What is the first ionization energy of potassium? It is 419 kJ/mol. The first ionization energy of bismuth is 703 kJ/mol.